First-principles data

| Compound | Space group | Case | Method | Result | experimental value |
|---|---|---|---|---|---|
| InB$_{3}$N$_{4}$ | P$\bar{4}$3m | -1% (111) biaxial strain | LDA (VWN) | calculated smallest direct gap 3.293 eV | - |
| BaSrCuGe$_{2}$Si | Fmmm | - | DFT-r2SCAN | nearest neighbours (Cu–Si) 2.40 Å; nearest neighbours (Cu–Ge) 2.42 Å; nearest neighbours (Sr–Si) 3.39 Å; nearest neighbours (Ba–Cu) 3.40 Å | - |
| NaGa$_{3}$Te$_{5}$ | R32 | - | r2SCAN+rVV10 | distance to the next valence band 0.04 eV | - |
| YZnAsS | P3m1 | - | HSE06+D3 | volume 21.9 Å³ per atom | - |
| Ca3Pd3Ga8 | C2/m | - | DFT-r2SCAN | interband ε2 (0.5 eV) 73; interband ε2 (0.75 eV) 55; interband ε2 (1 eV) 48; interband ε2 (1.25 eV) 40; interband ε2 (1.5 eV) 28; interband ε2 (2 eV) 23 | - |
| V$_{2}$CoAl | I4/mmm | neutral vanadium-on-Al antisite, 32-atom supercell | r2SCAN+rVV10 | density of states within about 0.4 eV of the Fermi level 0.783 states/eV per atom; spin polarisation near the Fermi level 4.04 %; largest spin moment on one atom 1.041 μB | - |
| Ce$_{2}$AlGe$_{6}$ | C2/m | - | DFT-r2SCAN | mean Bader charge (Ce) 1.41 e; mean Bader charge (Al) 1.62 e; mean Bader charge (Ge) -0.74 e | - |
| Ba$_{6}$As$_{2}$P | P2$_{1}$/c | - | r2SCAN+rVV10 | field gradient Vzz (As) 3.30 ×10²¹ V/m²; field gradient's asymmetry (As) 0.47; quadrupole coupling size (As) 24.8 MHz; highest NQR line (As) 12.9 MHz; field gradient Vzz (P) 2.71 ×10²¹ V/m²; field gradient's asymmetry (P) 0.35 | - |
| ordered Ba$_{0.75}$Sr$_{0.25}$ | P2/m | - | DFT-r2SCAN | density 3.26 g/cm³ | - |
| In$_{3}$SbSe$_{6}$ | P2$_{1}$/m | - | r2SCAN+rVV10 shifted to the HSE06 gap | refractive index at 589 nm (nearly perpendicular to the bc plane) 3.74; refractive index at 589 nm (along b) 4.04; refractive index at 589 nm (at 8° from c) 4.40 | - |
| Nb$_{6}$AlSb | Pm$\bar{3}$ | - | DFT-r2SCAN | reflectance (450 nm) 56 %; reflectance (550 nm) 56 %; reflectance (633 nm) 58 %; reflectance (650 nm) 57 % | - |
| cesium tellurium iodide | Fm$\bar{3}$m | - | r2SCAN+rVV10 | volume 44.3 Å³ per atom | - |
| Ba$_{2}$ZnF$_{6}$ | I4/mmm | - | DFT-HSE06 | lattice constant a 4.137 Å; lattice constant c 16.21 Å; density 5.434 g/cm³; mean distance to the nearest neighbour 2.270 Å; shortest distance from Zn to its first shell of neighbours 1.959 Å; longest distance from Zn to its first shell of neighbours 2.069 Å | - |
| Ni$_{4}$In$_{3}$Ga$_{2}$ | C2/m | - | DFT-r2SCAN | colour CIELAB (L*) 77; colour CIELAB (a*) 0.00; colour CIELAB (b*) 4; colour CIELAB (C*) 4 | - |
| LiSi2N3 | Cmc21 | - | DFT-HSE06 | calculated least direct gap 6.97 eV; calculated band gap with spin-orbit coupling 6.50 eV | band gap 6.4 eV (powder) |
| Rb2LuCuCl6 | Fm-3m | - | DFT-HSE06 | calculated least direct gap 4.78 eV; calculated band gap with spin-orbit coupling 4.47 eV | - |
| Ba$_{4}$Sr$_{2}$La$_{2}$Co$_{4}$O$_{15}$ | Cc | - | r2SCAN+U | magnetisation 0.23 T | - |
| Fe6CoGe | R-3m | - | DFT-r2SCAN | bulk modulus 169 GPa | - |
| Ca2Ag2Au15 | R-3m | - | DFT-r2SCAN | volume 19.6 Å³ per atom | - |
| ordered Sn$_{0.8}$Ge$_{0.2}$Te | I4 | - | r2SCAN+rVV10 | volume 30.9 Å³ per atom | - |
| CaMgSi | Pnma | - | revPBE | formation energy -0.42 eV per atom | - |
| strontium zinc tungstate | I4/m | (100) surface plane, terminated by O over O, from the bulk band edges | DFT-HSE06 | surface ionization energy 7.39 eV | - |
| SrPd$_{2}$AuGe | P4/nmm | - | DFT-r2SCAN | mean Bader charge (Sr) 1.45 e; mean Bader charge (Pd) -0.38 e; mean Bader charge (Au) -0.75 e; mean Bader charge (Ge) 0.06 e | - |
| SrPdWO6 | P312 | - | DFT-HSE06 | calculated least direct gap 3.29 eV; calculated band gap with spin-orbit coupling 3.11 eV; calculated least direct gap with spin-orbit coupling 3.20 eV | - |